First-principles data

α-Ti [P63/mmc], at 9 GPa by PBEsol => volume 16 Å³/atom [lab value: Ti (P63/mmc) at ambient pressure: volume 17.64 Å³/atom (diffraction)]
body-centered cubic lithium metal, I-43d starting geometry by LDA => volume 19 Å³/atom [lab value: volume 21.63 Å³/atom (293 K, diffraction)]
selenium monochloride [Pbcn, no. 60] by r²SCAN+D4 => volume 29 Å³/atom [lab value: Se2Cl2 (P21/c): volume 29.72 Å³/atom (diffraction)]
barium iron tantalate [P4/mmm, no. 123] by r2SCAN => volume 13 Å³/atom
B9O13Cl [C2] by r²SCAN+rVV10 => volume 10 Å³/atom
rutile SnO2 [P42/mnm] by PBE => volume 13 Å³/atom [lab value: volume 11.91 Å³/atom (diffraction)]
maldonite (Au2Bi), pressurized to 2 GPa by PET-OMAD-S (machine-learned potential) => volume 20 Å³/atom [lab value: Au2Bi (Fd-3m) at ambient pressure: volume 20.87 Å³/atom (diffraction)]
B2 NdMg by r2SCAN => volume 30 Å³/atom [lab value: volume 28.76 Å³/atom (diffraction)]
TiPdGe [F-43m] by r²SCAN+rVV10 => volume 17 Å³/atom [lab value: TiPdGe (P-62m): volume 15.52 Å³/atom (293 K, diffraction)]
CsCu2I3 [Cmcm, no. 63] by r²SCAN+rVV10 => volume 34 Å³/atom [lab value: volume 34.94 Å³/atom (diffraction)]
PtCuAl2 [P-6m2, no. 187] by PBEsol => volume 14 Å³/atom
Ag5I4Br [Immm, no. 71] by r²SCAN+rVV10 => volume 27 Å³/atom
Rb3Mn2As2F13 [C2/m] by r²SCAN+U => volume 16 Å³/atom
BaPdSb3 [Pm-3m, no. 221] by PBEsol => volume 30 Å³/atom
TlCuF5 [C2/c, no. 15] by r²SCAN+rVV10 => volume 14 Å³/atom
NiAs-type SnCu, +2.4% biaxial strain parallel to (0001) by PBE => volume 21 Å³/atom [lab value: unstrained SnCu (P63/mmc): volume 19.33 Å³/atom (diffraction)]